Cs4Ba2As2Te in I4/mmm | PBE | theoretical least direct gap 0.93 eV
Cs2CuInCl6 in P-6m2 | HSE06 | theoretical least direct gap 1.42 eV
hexagonal zinc indium sulfide in P63mc | HSE06 | theoretical least direct gap 1.08 eV [observed: band gap 2.4 eV (hexagonal, powder, UV-vis diffuse reflectance)]
Fr2NaLaCl6 in R3 | r2SCAN0 | theoretical least direct gap 7.24 eV | density 3.60 g/cm³ | energy above competing phases 56 meV/atom
BaBe2P2 in I4/mmm | PBE | theoretical least direct gap 0.33 eV
TbBiTe3 in R-3m | HSE06 (remark: 4f levels left out) | theoretical least direct gap 1.41 eV
BaAg2GeS4 in I-42m | HSE06 | theoretical least direct gap 2.09 eV
RbWPN4 in P63 | HSE06 | theoretical least direct gap 3.52 eV | theoretical band gap with spin-orbit coupling 3.34 eV
MgGa2Te4 in I-4 | HSE06 | theoretical least direct gap 2.37 eV
AlSi4C4N in R3m | r2SCANh | theoretical least direct gap 3.53 eV | density 3.24 g/cm³ | energy above competing phases 29 meV/atom
MnTaO3F in Pc | r2SCAN+U | theoretical least direct gap 3.51 eV
trigonal GST-147 | HSE06 | theoretical least direct gap 0.40 eV
MgBe5P4 in P21/c | r2SCAN | theoretical least direct gap 1.65 eV
FeReO5 in C2/c | r2SCAN+U | theoretical least direct gap 2.11 eV
Ge23Si4 in Fd-3m | HSE06 | theoretical least direct gap 1.03 eV
stannous fluoride in Fm-3m | HSE06 | theoretical least direct gap 4.51 eV | theoretical band gap with spin-orbit coupling 4.32 eV